Table 5. First ionisation energy of some elements
Element	IE (eV)
gallium	6.00
rubidium	4.18
tellurium	9.01
strontium	5.69
iodine	10.45
bismuth	7.29
boron	8.30
osmium	8.44
antimony	8.61
yttrium	6.22